[DD-r2SCANH with spin-orbit coupling] RbScSiO4 (space group I-4, no. 82): calculated electronic band gap = 8.1 eV
[r²SCAN] Na2PbF6 (space group P-31m, no. 162): average volume per atom = 14 Å^3/atom
[GGA-PBE] α-Ti (space group P63/mmc): average DOS within approximately ±0.2 eV of the Fermi level = 1.084 states/eV per atom, mean Fermi speed = 2.593 10⁵ m/s
[r²SCAN] D022 VAl3 (space group I4/mmm, no. 139), -0.8% uniaxial strain along [110]: calculated electronic band gap = 0.0 eV
[HSE] Ca2BiVO6 (space group Cmc21): calculated electronic band gap = 4.2 eV
[GGA-PBEsol] Zn3NSb (space group Pm-3m, no. 221): lowest q = 0 optical phonon frequency ν_opt (minus sign if imaginary) = -46.27 cm⁻¹
[r²SCAN] Hf2Ni2GeSi (space group P21/m, no. 11): ΔHf = -0.8 eV per atom
[r²SCAN] KCoCl4 (space group C2/c, no. 15): total magnetic moment per atom = 0.0 μB per atom
[rev-vdW-DF2] C54 TiSi2 (space group Fddd, no. 70): average volume per atom = 14 Å^3/atom; vs measured: volume = 14.14 Å³/atom (diffraction)
[GGA-PBE] Zn2SnSiO6 (space group R3, no. 146): direction-averaged hole mass mh (harmonic mean) = 2.148 m0
[PBEsol on HSE06 bands + spin-orbit coupling] ordered Cd0.5Zn0.5S (space group P-4m2, no. 115) (remark: doubtful): hole mobility within the (001) plane at room temperature = 46.16 cm² V⁻¹ s⁻¹, mobility of holes in the c direction at room temperature = 41.83 cm² V⁻¹ s⁻¹, mean mobility of holes parallel to the strained plane at room temperature = 46.16 cm² V⁻¹ s⁻¹, hole mobility μh normal to the plane of strain at room temperature = 41.83 cm² V⁻¹ s⁻¹
[GGA-PBEsol] marcasite-type FeSe2 (space group Pnnm), +1% uniaxial strain along [001]: lowest q = 0 optical phonon frequency ν_opt (minus sign if imaginary) = 149.9 cm⁻¹, directionally averaged lattice thermal conductivity κL at room temperature = 29.39 W/m-K, mean κ_lat of the monoisotopic crystal at room temperature = 34.86 W/m-K; vs measured: unstrained FeSe2 (Pnnm): thermal conductivity = 7.96 W/(m K) (polycrystal, 99.7% dense, 300 K, less the electrons' part, laser flash)
[Quantum ESPRESSO (PBE, equivalent core)] H3C–Si–Si–NH2 surface dimer under +2% strain: Si 2p XPS shift of the left-hand atom = 0.25 eV, Si 2p core-level shift of the right atom = 0.61 eV
[r²SCAN] ZrWC2 (space group P63/mmc): density = 10.88 g/cc, signed distance to the hull of all other phases (positive above) = 25 meV/atom, cohesive energy Ec = 7.79 eV per atom, electronic density of states at the Fermi level N(EF) = 0.03 per eV per atom
[PET-OMat-S (machine-learned potential)] Mo (space group Im-3m), -0.8% biaxial strain in the (001) plane: E(ε) − E(0) = 3.089 meV/atom, average in-plane stress (tensile positive) = -3.961 GPa
[r²SCAN] KGeCl3 (space group R3c, no. 161): calculated electronic band gap = 3.1 eV